crystal	symmetry	system	theory	remark	result
KTaSiO5	C2/c	-	r2SCAN meta-GGA	-	hole effective mass at 18° from the normal to the bc plane 1.9 m_0; hole eff. mass (18° from c) 4.5 m_0; hole effective mass along the b axis 6.5 m_0
Na2PtO2	Immm	at 300 K	r2SCAN meta-GGA	-	frequency below which phonons contribute 50% of κL 91 cm-1; frequency below which phonons contribute 90% of κL 189 cm-1
chromium sulfide CrS2	R3m	T = 300 K	r2SCAN+rVV10	-	lattice contribution to the thermal conductivity parallel to a 72 W m⁻¹ K⁻¹; κ_lat (b axis) 72 W m⁻¹ K⁻¹; κ_lat (c axis) 3.3 W m⁻¹ K⁻¹
sodium indium gallium hydride Na2InGaH4	Amm2	under uniaxial strain of +0.8% in the [001] direction	PET-OMat-S (machine-learned potential)	-	lowest zone-centre optic mode frequency (negative when imaginary) 46.46 cm-1
Hf4PbSiAs6	I-42m	-	DFT (PBEsol)	-	DOS near EF (about ±0.4 eV) 0.385 states/eV per atom; GH 50.67 GPa; modulus of elasticity (Hill average) 132.9 GPa; C11 255.5 GPa; C12 26.96 GPa; C13 66.16 GPa
CdSnF6	R-3	Sn on Cd's site, in the growth that favours it most	r2SCAN with HSE06 band edges	further charges may be stable	formation energy for EF in the middle of the band gap -1.67 eV
strontium tungsten oxide SrW2O6	C2/m	-	r2SCAN+U	One compound that might be among its lowest competing phases, W8O21 (from the Materials Project, space group Pbam, with 116 atoms in its primitive cell), went uncalculated, so the energy above the hull may be too low	E_above_hull 80 meV per atom
ScTaO4	Pnc2	-	r2SCAN meta-GGA	-	elastic stiffness constant C44 82.2 GPa; elastic stiffness constant C55 68.6 GPa; elastic stiffness constant C66 109 GPa
C12H6O4S4	P2_1/c	-	r2SCAN+rVV10	-	C 2p orbital occupancy per atom 2.7; mean energy of the filled carbon 2p states measured from the valence band edge -5.56 eV; H 1s orbital occupancy per atom 0.6; mean energy of the filled hydrogen 1s states measured from the valence band edge -7.14 eV; O 2p orbital occupancy per atom 4.8; mean energy of the filled oxygen 2p states measured from the valence band edge -4.60 eV
Sr-Ni-Zn compound Sr2Ni15Zn2	R-3m	-	r2SCAN+SOC	-	magnetocrystalline anisotropy constant 1.25 MJ/m³; magnetocrystalline anisotropy energy 0.13 meV per magnetic atom; anisotropy field 9.4 T; dimensionless magnetic hardness (κ) 3.73; theoretical limit of the magnetic energy product (BH)_max 22 kJ/m³; spin contribution to the magnetization 0.34 T
BiAuS2	R-3m	-	r2SCAN shifted to the HSE06 gap+SOC	-	static refractive index n(0) 3.10; optical dielectric constant 9.58; index of refraction at 589 nm 4.05; long-wavelength birefringence 0.273; optical anisotropy Δn (589 nm) 0.322; direct absorption onset at α = 1 μm⁻¹ 1.76 eV
HfZrTi6N8	Fmmm	+3% shear strain between [100] and [010]	DFT (PBEsol)	-	DOS near EF (about ±0.4 eV) 0.394 states/eV per atom; strain energy 4.426 meV per atom; τ 4.764 GPa
MgCd2Te3	Cmc21	(110) surface, 9.0 Å film	HSE06 hybrid DFT	-	mean nearest-neighbour (NN) spacing 2.759 Å; slab thickness between the outermost nuclei 8.487 Å; minimum atomic pair distance r_min 2.719 Å
Sr2Sc2(B2O5)(BO3)2	P-1	-	r2SCAN meta-GGA	-	average Sr Bader charge 1.67 e; average Sc Bader charge 2.18 e; average B Bader charge 2.42 e; average O Bader charge -1.58 e
Sn4S5Te3	P3m1	-	rVV10	-	DOS near EF (about ±0.4 eV) 0.381 states/eV per atom
ScVCo2Sb2	Pmn21	-	r2SCAN meta-GGA	-	electron Fröhlich parameter αe 0.469; binding energy of the electron polaron 17 meV; effective mass of the electron polaron 1.8 m_0; hole–LO-phonon Fröhlich coupling αh 0.473; hole polaron binding energy 16 meV; average longitudinal optical (LO) phonon energy 35 meV